crystal & space group & case & functional & remark & result & expt. \\
\hline
Na₂Zn₂S₃ & P2₁/c, monoclinic & - & HSE06 hybrid DFT & - & computed least direct gap 3.20 eV; density 2.99 g/cm³; energy above competing phases 43 meV/atom & Na2Zn2S3 (C2/c): band gap 3.6 eV (powder, diffuse reflectance) \\
Sr₂Si₃O₈ & P2₁/c, monoclinic & - & r2SCAN meta-GGA & - & computed least direct gap 5.22 eV & - \\
Bi₂MgSnSeS₄ & P3m1, trigonal & - & r2SCAN meta-GGA & - & computed least direct gap 1.16 eV & - \\
Ra2NiCoS4 & P4mm & - & HSE06 hybrid DFT & - & computed least direct gap 1.45 eV & - \\
LaAuSe & Pnma & - & HSE06 hybrid DFT & - & computed least direct gap 0.34 eV; computed band gap with spin-orbit coupling 0.15 eV & - \\
Cs₂BaAs₂O₆ & C2/m, monoclinic & - & HSE06 hybrid DFT & - & computed least direct gap 5.24 eV; computed band gap with spin-orbit coupling 5.24 eV & - \\
ZnMoO₄ & Cmcm, orthorhombic & - & HSE06 hybrid DFT & - & computed least direct gap 5.21 eV & ZnMoO4 (wolframite, P2/c): band gap 3.22 eV \\
Be2B24C & C222 & - & HSE06 hybrid DFT & - & computed least direct gap 3.25 eV; computed band gap with spin-orbit coupling 3.25 eV & - \\
RaGdSi4N7 & P63mc & - & HSE06 hybrid DFT & - & computed least direct gap 4.19 eV; computed band gap with spin-orbit coupling 3.98 eV & - \\
Mg2Sn3O8 & P63mc & - & HSE06 hybrid DFT & - & computed least direct gap 3.96 eV; computed band gap with spin-orbit coupling 3.96 eV; computed least direct gap with spin-orbit coupling 3.96 eV & - \\
C₂₆H₃₁NO₄ & P1, triclinic & - & HSE06 hybrid DFT & - & computed least direct gap 4.54 eV; computed band gap with spin-orbit coupling 4.52 eV & - \\
BaZnOTe & P6₃mc, hexagonal & - & HSE06 hybrid DFT & - & computed least direct gap 2.81 eV; computed band gap with spin-orbit coupling 2.53 eV; computed least direct gap with spin-orbit coupling 2.53 eV & - \\
KTiO₂ & P4₁2₁2, tetragonal & - & HSE06 hybrid DFT & - & computed least direct gap 1.64 eV & - \\
V₃OF₁₁ & P-1, triclinic & - & r²SCAN+U+rVV10 & - & computed least direct gap 1.82 eV & - \\
RbCa₂Ta₃O₁₀ & P4/mmm, tetragonal & - & HSE06 hybrid DFT & - & computed least direct gap 4.10 eV; computed band gap with spin-orbit coupling 3.67 eV; computed least direct gap with spin-orbit coupling 4.03 eV & - \\
SmScSe₃ & Cmcm, orthorhombic & - & HSE06 hybrid DFT & 4f levels left out & computed least direct gap 1.39 eV & - \\
PrVO₄ & I4₁/amd, tetragonal & - & HSE06 hybrid DFT & 4f levels left out & computed least direct gap 4.53 eV & band gap 3.06 eV (optical absorption) \\
CaAl₄SiN₆ & P2₁, monoclinic & - & r2SCAN meta-GGA & - & computed least direct gap 3.88 eV & - \\
CuCm₃SnS₇ & P6₃, hexagonal & - & r2SCAN meta-GGA & - & computed least direct gap 1.80 eV & - \\
Bi₃SbTe₆ & R-3m, rhombohedral & - & HSE06 hybrid DFT & - & computed least direct gap 0.71 eV & - \\
C₁₂H₉FOS₂ & P2₁, monoclinic & - & HSE06 hybrid DFT & - & computed least direct gap 3.15 eV; computed band gap with spin-orbit coupling 3.13 eV & - \\
zinc-blende CdS & F-43m, cubic & - & HSE06+D3 & - & computed least direct gap 2.19 eV; computed band gap with spin-orbit coupling 2.17 eV; density 4.89 g/cm³; energy above competing phases -378 meV/atom & band gap 2.42 eV (sphalerite, 298 K), density 4.82 g/cm³ (cubic) \\
MgV₄O₁₀ & Pmm2, orthorhombic & - & r²SCAN+U & - & computed least direct gap 0.32 eV & - \\
SnTa₃(PO₄)₆ & R3, rhombohedral & - & HSE06 hybrid DFT & - & computed least direct gap 0.87 eV & - \\
orthorhombic LaInO₃ & Pnma, orthorhombic & r2SCAN-optimized structure & G₀W₀@PBE & - & computed least direct gap 4.36 eV & - \\
AgZn₂AlSe₄ & I-42m, tetragonal & - & HSE06 hybrid DFT & - & computed least direct gap 2.16 eV; computed band gap with spin-orbit coupling 2.08 eV; density 5.04 g/cm³; energy above competing phases 9 meV/atom & - \\
RbGaMo2O8 & P-3m1 & - & r2SCAN meta-GGA & - & computed least direct gap 4.51 eV & - \\
Pt(NH3)2(OH)Cl·H2O & P21/c & - & r²SCAN+rVV10 & - & computed least direct gap 3.26 eV; computed band gap with spin-orbit coupling 3.13 eV & - \\
BaIr₂O₆ & P-31m, trigonal & - & GW (G₀W₀@HSE06) & - & computed least direct gap 1.63 eV; quasiparticle weight at valence top 0.74; quasiparticle weight at conduction bottom 0.74 & - \\
Cs₂Ge₄O₉ & P6₃/m, hexagonal & - & HSE06 hybrid DFT & - & computed least direct gap 4.82 eV; computed band gap with spin-orbit coupling 4.67 eV & - \\
BaFeInO₄ & P2₁, monoclinic & - & r²SCAN+U & - & computed least direct gap 1.88 eV & - \\
Pb₂SBr₂ & Cmcm, orthorhombic & - & HSE06 hybrid DFT & - & computed least direct gap 2.61 eV; computed band gap with spin-orbit coupling 1.79 eV; computed least direct gap with spin-orbit coupling 1.91 eV & - \\